DFT results

According to HSE06 + spin-orbit coupling, tetragonal TlSe (space group I4/mcm) has a thermoelectric power of the undoped crystal parallel to the a axis at 600 K of -61 μV/K, a thermoelectric power of the undoped crystal parallel to the a axis at 900 K of -53 μV/K, a Seebeck coefficient Sc of the undoped material at room temperature of -654 μV/K, a Seebeck coefficient Sc of the undoped material at 600 K of -400 μV/K and a Seebeck coefficient Sc of the undoped material at 900 K of -316 μV/K. According to DFT-r2SCAN, LaCu2Si (space group R-3m) has a number of 5d electrons per lanthanum atom in filled states of 2.3, a centroid of the occupied La 5d PDOS (EF = 0) of -2.01 eV, a number of 4f electrons per lanthanum atom in filled states of 0.2, a centroid of the occupied La 4f PDOS (EF = 0) of -2.02 eV, a number of 3d electrons per copper atom in filled states of 9.7 and a centroid of the occupied Cu 3d PDOS (EF = 0) of -3.64 eV. According to rev-vdW-DF2, BN (space group P-6m2) (-4.5% strain along [1-100], no Poisson relaxation) (remark: without LO-TO splitting) has a highest Γ-point phonon frequency of 1493 cm-1. In the lab, unstrained BN (hexagonal, AA' stacking, P63/mmc) shows a highest zone-centre phonon of 1366 cm⁻¹ (Raman spectroscopy). At the DFT-PBEsol level, Hf3NbAl8 (space group R3m) shows an electronic DOS in a window of about ±0.4 eV centered on the Fermi energy of 0.428 states/eV per atom. According to r2SCAN+rVV10, BaCuSe2 (space group P4/nmm) has a L* (CIELAB colour) of 44, a CIELAB red-green coordinate a* of 13 and a chroma C* of 14. According to DFT-r2SCAN, WC-type MoN has a molybdenum electric field gradient (Vzz) of 5.82 ×10²¹ V/m², a ηQ(Mo) of 0.00, a magnitude of CQ(Mo) of 3.10 MHz, a highest Mo NQR frequency of 0.929 MHz, a nitrogen electric field gradient (Vzz) of 0.09 ×10²¹ V/m² and a ηQ(N) of 0.00. According to r2SCAN shifted to the HSE06 gap, SiO2 (space group P-1) has a lowest photon energy with direct absorption coefficient α_dir ≥ 1 μm⁻¹ of 9.18 eV, a calculated blueshift of the absorption onset from the bandgap of 1.50 eV, a lowest photon energy with direct absorption coefficient α_dir ≥ 10 μm⁻¹ of 9.53 eV, an α at 589 nm (direct transitions only) of 0.00 per μm and a limiting efficiency of a 0.5-micrometre-thick solar cell based on the direct absorption spectrum of 0.0 %. According to r2SCAN+rVV10 with HSE06 band edges, CuSbS2(100)/Ag2BaSnSe4(001) has a VBO (CuSbS2 − Ag2BaSnSe4) of -0.46 eV and a CBO (CuSbS2 − Ag2BaSnSe4) of 0.31 eV.